Calculated properties

* Pb3Zn2Te5 in R-3m: PET-OMat-S (machine-learned potential) (remark: without LO-TO splitting) highest zone-center phonon 120 cm-1
* MgBe<sub>3</sub>Se<sub>4</sub> in P6<sub>3</sub>mc: PET-OMat-S+D3(BJ) (machine-learned potential) mean lattice thermal conductivity at 300 K 20.02 W/(m K), lattice thermal conductivity across the c axis at 300 K 18.12 W/(m K), lattice thermal conductivity along the c axis at 300 K 23.81 W/(m K), mean lattice thermal conductivity at 300 K with a single isotope of each element 22.34 W/(m K)
* BaAg<sub>2</sub>SiSeS<sub>3</sub> in P1: DFT (r2SCAN) electron Frohlich coupling 1.23, electron polaron binding 26 meV, electron polaron mass 0.34 m_e, hole Frohlich coupling 1.56, hole polaron binding 34 meV, hole polaron mass 0.59 m_e
* glassy Si<sub>0.86</sub>Mg<sub>0.14</sub>O<sub>1.42</sub>N<sub>0.29</sub>: a learned potential density 2.468 g/cm³, number density 74.160 atoms/nm³, mean coordination of the cations 4.062
* BaCu<sub>6</sub>Al<sub>12</sub> in R-3m: DFT (r2SCAN) formation energy -0.17 eV/atom
* glassy SiO<sub>2</sub>-SnO<sub>2</sub>-In<sub>2</sub>O<sub>3</sub>-ZnO (molar ratio 33.3:33.3:14.9:18.4): r2SCAN+rVV10 (remark: a learned potential made the glass) density 5.32 g/cm³
* ordered Ta<sub>1.5</sub>Nb<sub>0.5</sub>O<sub>5</sub> in Cm, at 8 gigapascals: DD-PBE0 (remark: doubtful: the cell's symmetry or starting geometry may have kept it from a lower structure) calculated smallest direct gap 4.234 eV
* Pb4Po3Te in Pm-3m: DFT (r2SCAN) volume 36.5 Å³/atom
* Fe<sub>3</sub>CuSb<sub>8</sub> in P2/m: DFT (r2SCAN) electrons per atom (filled shells, Sb 5p) 3.4, band centre from the Fermi level (filled shells, Sb 5p) -3.28 eV
* alpha-plumbic oxide in Pbcn, under uniaxial strain of -1% in the [100] direction: DFT (r2SCAN) lattice constant a 4.995 Å, lattice constant b 5.980 Å, lattice constant c 5.502 Å, density 9.668 g/cm³, mean distance to the nearest neighbour 2.136 Å, shortest distance from O to its first shell of neighbours 2.136 Å [lab value: PbO2 (Pbcn): a = 4.948, b = 5.951, c = 5.497 Å (diffraction, on the paper's own axes); unstrained PbO2 (α, columbite, Pbcn): density 9.8 g/cm³ (X-ray density)]
* YbSi<sub>3</sub> in I4/mmm: DFT (r2SCAN) width of hyperbolic range 0.00 eV, mean interband ε2 from 800 to 2500 nm 54
* Fe<sub>7</sub>Co<sub>8</sub>Sn in R-3m: r2SCAN+DMFT at 600 K with a fixed double counting magnetic ions' share of the states at the poorer edge of the gap by DMFT, taken as 0 if there is no gap or a wide band sets it 0.00 %, mean lasting moment of the Fe atoms by DMFT 2.48 μB
* ZrPdSi in P2<sub>1</sub>/m: DFT (r2SCAN) states at the Fermi level per eV per atom of its element (Zr 4d) 0.55, states at the Fermi level per eV per atom of its element (Pd 4d) 0.15, states at the Fermi level per eV per atom of its element (Si 3p) 0.12
* 6H-BaFeO3 in P63/mmc, (10-11) surface: DFT (r2SCAN) surface energy 0.94 J/m2
* MgNiPtO<sub>4</sub> in Imma: r2SCAN+U mean spins with what they induce (Ni) 2 μB
* PbSnTe<sub>2</sub> in Pmmm: DFT (r2SCAN) volume 33.7 Å³/atom
* K3S8Sc3U in R-3m: hybrid DFT (HSE06) calculated least direct gap 2.39 eV
* ErRuGe in Pnma: DFT (r2SCAN) resistivity times mean free path along worst axis 28.6 ×10⁻¹⁶ Ω m²
* ZrOsSi in Pnma, holes: r2SCAN+SOC (remark: The undoped crystal's own electrons and holes change the coefficient by 10 μV/K or more up to 10²⁰ per cm³ at 300 K, up to 10²¹ at 600 K and up to 10²¹ at 900 K, and the second set's often at heavier doping and lower temperature too. Those values, of which some even have their sign reversed, hang on the overlap, and on giving electrons and holes the same relaxation time. HSE06 gives these bands a gap of 0.02 eV) highest power factor over relaxation time (300 K) 11 ×10¹⁰ W/(m K² s), highest power factor over relaxation time (600 K) 16 ×10¹⁰ W/(m K² s), highest power factor over relaxation time (900 K) 5.0 ×10¹⁰ W/(m K² s)
* Al<sub>3</sub>BN<sub>4</sub> in P-43m, (110) in-plane biaxial strain of +1%, no out-of-plane cell relaxation: r2SCAN+D4 lowest optical phonon at the zone centre (negative if imaginary) 348.9 cm⁻¹, mean electronic relative permittivity 4.510, long-wavelength refractive index (mean over directions) 2.124
* rhombohedral calcium monouranate: r2SCAN+U density 7.43 g/cm³ [lab value: density 7.45 g/cm³]
* RhPdGe<sub>2</sub> in Pmc2<sub>1</sub>: DFT (r2SCAN) states at the Fermi level per eV per atom of its element (Rh 4d) 0.43, states at the Fermi level per eV per atom of its element (Pd 4d) 0.20, states at the Fermi level per eV per atom of its element (Ge 4s) 0.042, states at the Fermi level per eV per atom of its element (Ge 4p) 0.22
* Sc8GeP3Se4 in R-3m: DFT (r2SCAN) elastic constant (C11) 171 GPa, elastic constant (C12) 46.0 GPa, elastic constant (C13) 56.6 GPa, elastic constant (C33) 155 GPa, elastic constant (C44) 72.7 GPa, elastic constant (C14) -16.7 GPa
* KCd<sub>3</sub>Cl<sub>7</sub>·4H<sub>2</sub>O in P2<sub>1</sub>/m: r2SCAN+rVV10 mean Bader basin volume (K) 20.3 Å³, mean Bader basin volume (Cd) 15.6 Å³, mean Bader basin volume (O) 18.3 Å³, mean Bader basin volume (H) 2.1 Å³, mean Bader basin volume (Cl) 29.6 Å³
* caesium hydride in Pm-3m: r2SCAN+rVV10 shifted to the HSE06 gap onset of direct absorption at 10 per μm 4.04 eV, direct absorption at 589 nm 0.00 per μm, efficiency of an ideal solar cell 0.5 μm thick by direct absorption 0.7 %
* C<sub>2</sub>HCl<sub>5</sub> in P2<sub>1</sub>/c: HSE06+D3 lattice constant a 6.673 Å, lattice constant b 11.71 Å, lattice constant c 9.656 Å, density 1.886 g/cm³, mean distance to the nearest neighbour 1.564 Å, β of the conventional cell 109.2 ° [lab value: b = 11.582 Å (single crystal, 230 K, single-crystal X-ray diffraction, on the paper's own axes)]
* CaMgRh in P-62m: DFT (r2SCAN) reflectance (450 nm) 58 %, reflectance (550 nm) 55 %, reflectance (633 nm) 60 %, reflectance (650 nm) 62 %
* β-cuprous tetrachloroaluminate: r2SCAN+rVV10 rms displacement along one axis at 0 K (Cu) 0.064 Å, rms displacement along one axis at 0 K (Al) 0.057 Å, rms displacement along one axis at 0 K (Cl) 0.065 Å
* Ag<sub>2</sub>In<sub>2</sub>GeS<sub>6</sub> in Cc: DD-r2SCANH with spin-orbit coupling calculated band gap 2.38 eV [lab value: optical gap 2.0 eV (single crystal, 200 K)]
* Hf<sub>2</sub>AlN(10-11) surface in R-3m, outermost layer a half-occupied layer of Al, subsurface Hf: DFT (r2SCAN) work function 3.94 eV
* caustic potash in P2<sub>1</sub>/c: DFT (r2SCAN) field gradient Vzz (K) -1.51 ×10²¹ V/m², field gradient's asymmetry (K) 0.69, quadrupole coupling size (K) 2.21 MHz, highest NQR line (K) 1.19 MHz, field gradient Vzz (O) 12.1 ×10²¹ V/m², field gradient's asymmetry (O) 0.05
* brookite-structured TiO<sub>2</sub>(110) covered by Ni(001): r2SCAN+rVV10 (remark: this method failed a lab check: a work of adhesion's change between two substrates) work of separation 1.56 J/m², work of adhesion (at most twice the metal's surface energy) 1.56 J/m², contact angle 118 degrees [lab value: Ni on TiO2: work of adhesion 1.76 J/m² (liquid metal, sessile drop)]